Ga4Al4TeSe7 (space group P3m1, #156) by rVV10 (remark: without LO-TO splitting) → highest zone-center phonon 434 cm-1
CdGaAsS (space group R3m) by PET-OMAD-S (machine-learned potential) (remark: without LO-TO splitting) → highest zone-center phonon 308 cm-1
geikielite (magnesium metatitanate) by AM05 (remark: without LO-TO splitting) → highest zone-center phonon 701 cm-1 [measured: highest zone-centre phonon 714 cm⁻¹ (powder, 293 K, Raman spectroscopy)]
Ru4PtGa5 (space group P4/mmm, #123) by DFT (PBEsol) (remark: without LO-TO splitting) → highest zone-center phonon 230 cm-1
WCu7 (space group Fm-3m, #225) by DFT (r2SCAN) (remark: without LO-TO splitting) → highest zone-center phonon 254 cm-1
Ba2Mg3In (space group R-3m, #166) by SevenNet-0 (machine-learned potential) (remark: without LO-TO splitting) → highest zone-center phonon 153 cm-1
BaLuCuSe3 (space group Cmcm, #63) by DFT (PBEsol) (remark: without LO-TO splitting) → highest zone-center phonon 191 cm-1
Zr2Se (space group P63/mmc, #194), ε_biax = +0.5% in the (11-20) plane by DFT (r2SCAN) (remark: without LO-TO splitting) → highest zone-center phonon 239 cm-1
KLiZn3O4 (space group Cm, #8) by DFT (r2SCAN) (remark: without LO-TO splitting) → highest zone-center phonon 649 cm-1
Cs2HgSiSe4 (space group I-4, #82), at the lattice parameters of Cs2HgGeSe4 by DFT (r2SCAN) (remark: without LO-TO splitting) → highest zone-center phonon 389 cm-1
Al(SO4)(OH) (space group C2/c, #15) by DFT (r2SCAN) (remark: without LO-TO splitting) → highest zone-center phonon 3739 cm-1
In3GaTi2O10 (space group P21, #4) by r²SCAN+U (remark: without LO-TO splitting) → highest zone-center phonon 882 cm-1